[experimental] ZnO (P63mc, Z = 2, diffraction): cell volume = 47.21 Å³
[experimental] Na4Se2H6O11 (orthorhombic, Na2CrO4.1.5H2O type, Fdd2, Z = 8, single crystal, 100 K, non-standard setting, single-crystal X-ray diffraction): cell volume = 2052 Å³
[experimental] NaSn2As2 (trigonal layered, SnAs bilayers, R-3m, hexagonal axes, 15 atoms per cell, hexagonal setting, powder XRD): cell volume = 383.1 Å³
[experimental] CdI2 (CdI2 type (C6), P-3m1, 3 atoms per cell): cell volume = 107.8 Å³